Calculated properties

crystal & symmetry & case & method & remark & calculated band gap [eV] & measured \\
\hline
Sm₃PrS₆ & P2₁/m & - & HSE06 & 4f levels left out & 1.8 & - \\
YSnSe & I4/mmm & - & HSE06 & - & 0.0 & - \\
MgF2 & Pa-3 & - & r²SCAN & - & 8.0 & MgF2 (P42/mnm): band gap = 12.0 eV \\
Ti₄Ag₃YO₁₂ & Im3̄ & - & HSE06 & - & 0.0 & - \\
C₂₀H₁₆Cd₂N₁₀O₁₆ & P1̄ & - & HSE06 & - & 3.0 & - \\
C₂H₈FN₄O₄P & Cc & external pressure of 3 GPa & r2SCAN+D3(BJ) & - & 5.5 & - \\
Mg₂Sn₃Se₂Te₃ & Immm & biaxial ε_∥ = +0.75%, (001) plane & PBE0 & - & 1.3 & - \\
Ni2Ga2Al & P-3m1 & +1% biaxial strain in the (0001) plane & PBEsol & - & 0.0 & - \\
C₆H₄BrNO₂ & P1̄ & external pressure of 1.5 GPa & HSE06+D3 & - & 4.1 & - \\
vacancy-ordered double perovskite Rb2TeBr6 & Fm-3m & - & B3LYP & - & 3.1 & optical gap = 2.19 eV (optical) \\
Mo₂SSe₂Te & Cm & 2D form, 4L & HSE06+D3 & - & 1.1 & - \\
LiCs₂Sb & F4̄3m & - & vdW-DF-cx & - & 1.1 & - \\
Ir₅TiP & P4/mmm & - & HISS & - & 0.0 & - \\
Zn2TeSe & P-4m2 & - & r2SCAN+rVV10 & - & 1.5 & ZnSe0.5Te0.5 (alloy, F-43m): band gap = 2.12 eV \\
zinc-blende CdO & - & - & HSE06 & - & 1.0 & CdO (Fm-3m): optical gap = 2.1 eV (mostly optical gaps, may exceed electronic gap) \\
Ba₂ScCmO₆ & Fm3̄m & - & r²SCAN & - & 0.0 & - \\
Zr₂Hf₂S₅Se₃ & Pm & - & GLLB-SC & - & 1.3 & - \\
Lu₂Ge₂Te₇ & C2/m & - & HSE06 & - & 0.0 & - \\
Gd5Y3O12 & C2 & - & HSE06 & - & 5.3 & - \\
AlGaSeS₂ & P3c1 & - & r2SCAN+rVV10 & - & 2.8 & - \\
TiAg₃NaS₄ & P4̄3m & - & r²SCAN & - & 1.8 & - \\
Ni₃SiGe₃ & Cm & - & LDA & - & 0.0 & - \\
CeLi₄P₂ & R3̄m & - & HSE06 & - & 0.0 & - \\
C₅H₄ClGeNOS & P2₁/c & - & HSE06 & - & 3.7 & - \\